First-principles data

We ran r²SCAN+rVV10 on triclinic HInO4Se [P-1] and found that its volume is 13 Å³ per atom.
We ran r²SCAN+rVV10 on trigonal Ag2Br6Mo [P-31c] and found that its volume is 27 Å³ per atom.
When monoclinic Au2Ca8Sn [C2/m] is calculated with DFT-r2SCAN, the volume is 32 Å³ per atom.
We ran r²SCAN+rVV10 on CaSe3 [Cmcm] and found that its volume is 26 Å³ per atom.
We ran MACE-MPA-0 (machine-learned potential) on O'3-sodium nickel oxide and found that its volume is 10 Å³ per atom. Experiment gives it a volume of 9.98 Å³/atom (diffraction).
We ran DFT-PBEsol on tetragonal AgSe2Y [P-42_1m] and found that its volume is 23 Å³ per atom.
We ran DFT-r2SCAN on cubic Cd3Cs4F12Sr [Im-3m] and found that its volume is 19 Å³ per atom.
We ran PET-MAD-S 1.6 (machine-learned potential) on rhombohedral Al3As2In4P5 [R3m] (uniaxial [11-20] strain of +2%) and found that its volume is 24 Å³ per atom.
When NiAs-type IrSn [P63/mmc] (at 6 GPa) is calculated with GAM, the volume is 19 Å³ per atom. When IrSn (P63/mmc) at ambient pressure is measured, the volume is 19.05 Å³/atom (diffraction).
We ran r²SCANh on monoclinic BaCu6O4 [P2_1/c] and found that its volume is 15 Å³ per atom.
We ran DFT-HSE06 on cubic Al2PdRu [Fm-3m] and found that its volume is 13 Å³ per atom.
We ran DFT-PBEsol on trigonal LaLuSc2Se6 [P3m1] (uniaxial [1-100] strain of -3%) and found that its volume is 25 Å³ per atom.
When rhombohedral Cu2Pt3 [R-3m] is calculated with AM05, the volume is 14 Å³ per atom.
When tetragonal Cu4FeZn5 [P4/mmm] is calculated with DFT-r2SCAN, the volume is 12 Å³ per atom.
We ran DFT-r2SCAN on Tl3NpF8 [Pm-3m] and found that its volume is 19 Å³ per atom.
When cesium tin(IV) iodide double perovskite is calculated with DFT-PBEsol, the volume is 43 Å³ per atom. Experimentally, Cs2SnI6 (Fm-3m) has a volume of 43.67 Å³/atom (293 K, diffraction).